Simulation summary

Calculations on ordered inverse spinel Mg$_2$TiO$_4$ with r2SCAN yield a vibrational entropy at 50 K of 2.1 J/(mol K), a vibrational entropy at 100 K of 14.7 J/(mol K), a vibrational entropy at 200 K of 58.1 J/(mol K), a vibrational entropy at 298 K of 102.9 J/(mol K), a vibrational entropy at 600 K of 204.4 J/(mol K) and a vibrational entropy at 1000 K of 289.1 J/(mol K). When Mg2TiO4 (alloy, Fd-3m) is measured, the standard entropy is 111.2 J/(mol K) (298 K, from measured MgTiO3 + MgO = Mg2TiO4 equilibrium).
Calculations on Ba9 Ge4 O1 in I4/m with r2SCAN yield a vibrational entropy at 50 K of 158 J/(mol K), a vibrational entropy at 100 K of 339 J/(mol K), a vibrational entropy at 200 K of 561 J/(mol K), a vibrational entropy at 298 K of 696 J/(mol K), a vibrational entropy at 600 K of 938 J/(mol K) and a vibrational entropy at 1000 K of 1116 J/(mol K).
Calculations on Cu2 S4 Si1 Sr1 in I-42m with r2SCAN yield a vibrational entropy at 50 K of 34.4 J/(mol K), a vibrational entropy at 100 K of 94.4 J/(mol K), a vibrational entropy at 200 K of 189.6 J/(mol K), a vibrational entropy at 298 K of 257.6 J/(mol K), a vibrational entropy at 600 K of 388.0 J/(mol K) and a vibrational entropy at 1000 K of 488.0 J/(mol K).
With r2SCAN+U, we obtain for Ca2 Mn1 O6 W1 in R3 a vibrational entropy at 50 K of 13 J/(mol K), a vibrational entropy at 100 K of 51 J/(mol K), a vibrational entropy at 200 K of 135 J/(mol K), a vibrational entropy at 298 K of 207 J/(mol K), a vibrational entropy at 600 K of 359 J/(mol K) and a vibrational entropy at 1000 K of 481 J/(mol K).